When InNi4Y in No. 65 is calculated with r2SCAN, the interband ε2 (3 eV) is 8.5 and the interband ε2 (5 eV) is 6.5.

When Cs2GeSe3 in C2/m is calculated with HSE06, the electronic permittivity is 3.89, the refractive index is 1.97, the birefringence is 0.172, the reflectance below the gap is 0.107 and the electronic polarisability is 26.0 Å³ per formula unit.

We ran PBEsol on In3AlP2AsSb in No. 1 and found that its Vickers hardness (empirical estimate) is 4.516 GPa, its longitudinal speed of sound in a polycrystal is 4.533 km/s, its transverse speed of sound in a polycrystal is 2.471 km/s and its elastic Debye temperature is 274.5 K.

When Fe2Cs6O5 in No. 12 is calculated with r2SCAN, the mean spins with what they induce (Fe) is 3.88 μB.

When SnMnPb2Br8 in No. 10 is calculated with HSE06, the calculated least direct gap is 3.14 eV and the calculated band gap with spin-orbit coupling is 2.63 eV.

When ReK2H9 in No. 189 is calculated with revPBE+D3, the calculated least direct gap is 5.47 eV.

We ran r2SCAN on Zn6Ag6Mg in No. 71 and found that its permittivity at 633 nm (ε1) is -26 and its permittivity at 633 nm (ε2) is 24.

We ran r2SCAN on KAmO4 in C2/c and found that its distance to the next valence band of its spin is 0.00 eV.

We ran r2SCAN on Fe7Ni2 in P-3m1 and found that its absorption of a small sphere in water (400 to 700 nm) is 16 μm²/μm³ and its absorption of a small sphere in water (700 to 1350 nm) is 4.5 μm²/μm³.

When TaSi in No. 62 is calculated with PET-OMAD-S (machine-learned potential), the lowest optical phonon at the zone centre (negative if imaginary) is 115.2 cm⁻¹.

We ran PBEsol on MgCdZn2O4 in R3m (+3% biaxial strain in the (11-20) plane) (remark: doubtful: the gap is so narrow that the bands may be inverted) and found that its hole mass (harmonic mean over directions) is 0.321 m_e.

We ran r2SCAN on In3MnY3Ge2 in No. 189 and found that its volume is 22.4 Å³ per atom.

We ran OFR2 on WFe2Ni in I4/mmm and found that its magnetic moment is 0.75 μB per atom.

We ran r2SCAN with HSE06 band edges on nitrogen replacing sulfur in Ag3RbS2 in No. 12 (Wyck. 4i, x/a = 0.48, y/b = 0, z/c = 0.77) and found that its unpaired electrons (charge 0) is 1 and its unpaired electrons (charge -1) is 0.00.

When Ge vacancy in Be2SnGeP4 in I-4 is calculated with r2SCAN with HSE06 band edges (remark: further charges may be stable), the zero phonon line (electron capture at charge +1) is 1.38 eV, the relaxation energy (electron capture at charge +1) is 0.29 eV, the mean phonon energy (electron capture at charge +1) is 29 meV, the lower bound on the Huang Rhys factor (electron capture at charge +1) is 10.3, the classical barrier to nonradiative capture (electron capture at charge +1) is 0.99 eV and the emission peak if radiative (electron capture at charge +1) is 1.08 eV.

When CuKO2 in No. 63 (temperature: 300) is calculated with HSE06, the lattice thermal conductivity along c at 300 K by the Boltzmann equation in HSE06 is 14.94 W/(m K).

We ran r2SCAN+U on Ni2FeO2(BO3) in Pbam and found that its hole mass (along c) is 0.72 m_e, its hole mass (along a) is 5.8 m_e and its hole mass (along b) is 7.0 m_e.

When a tin antisite on the calcium site in SnCaO3 in No. 62 is calculated with DD-RSH-CAM (remark: further charges may be stable), the transition level above valence band (+2/0) is 4.10 eV and the transition level below conduction band (+2/0) is 1.39 eV.

When Rb2PrPuO6 in Fm-3m is calculated with HSE06 (remark: 4f levels left out), the calculated least direct gap is 3.28 eV.

We ran r2SCAN+rVV10 on UY3K4Te8 in No. 166 and found that its energy above hull is 2 meV/atom, its cohesive energy is 4.23 eV/atom, its density is 4.92 g/cm³ and its formation energy with spin-orbit coupling is -1.544 eV/atom.

When TaZn3LiN4 in No. 12 is calculated with r2SCAN, the formation energy is -0.52 eV per atom.

We ran r2SCAN+rVV10 on C18H12N2S2 in C2 and found that its volume is 10.7 Å³ per atom. In the lab, it shows a volume of 11.02 Å³/atom (100 K, diffraction).

We ran r2SCAN+U on Ta2CrCa2O8 in No. 2 and found that its electrons per atom (filled shells, Cr 3d) is 4.3, its band centre from the valence band top (filled shells, Cr 3d) is -1.27 eV, its electrons per atom (filled shells, Ta 5d) is 2.4, its band centre from the valence band top (filled shells, Ta 5d) is -5.48 eV, its electrons per atom (filled shells, O 2p) is 5.0 and its band centre from the valence band top (filled shells, O 2p) is -4.13 eV.

When TaOCl2 in No. 12 is calculated with r2SCAN+rVV10, the field gradient Vzz (Ta) is -56.5 ×10²¹ V/m², the field gradient's asymmetry (Ta) is 0.18, the quadrupole coupling size (Ta) is 4333 MHz, the highest NQR line (Ta) is 926 MHz, the field gradient Vzz (O) is -1.46 ×10²¹ V/m² and the field gradient's asymmetry (O) is 0.18.

When CrO in No. 66 is calculated with r2SCAN+U, the distance to the next valence band of its spin is 0.42 eV.

When amorphous Al2Mg2O5 on InSb is calculated with r2SCAN (remark: a learned potential made the glass; this method failed its lab check), the insulator density is 2.834 g/cm³ and the insulator's optical permittivity is 2.681.

When the rhombohedral NiCl2(0001)/cubic Si(111) heterojunction is calculated with r2SCAN+rVV10 with HSE06 band edges, the valence offset (film less substrate) is -2.40 eV and the conduction offset (film less substrate) is 0.717 eV.

When Pb2CuP3 in No. 44 is calculated with vdW-DF2, the formation energy is 0.10 eV per atom.

When LiSH·H2O in No. 12 is calculated with r2SCAN+rVV10, the distance to the next valence band is 0.00 eV.

When Re3As7 in Im-3m is calculated with r2SCAN, the colour CIELAB (L*) is 77, the colour CIELAB (a*) is 0.00, the colour CIELAB (b*) is -3 and the colour CIELAB (C*) is 3.

We ran r2SCAN+rVV10 on ernstburkeite (C2H30MgO18S2) and found that its mean Bader charge (Mg) is 1.78 e, its mean Bader charge (H) is 0.53 e, its mean Bader charge (C) is -0.18 e, its mean Bader charge (O) is -1.33 e and its mean Bader charge (S) is 3.35 e.

We ran HSE06 on C7H10I2N2OSe in No. 2 and found that its calculated least direct gap is 2.97 eV, its calculated band gap with spin-orbit coupling is 2.78 eV and its calculated least direct gap with spin-orbit coupling is 2.78 eV.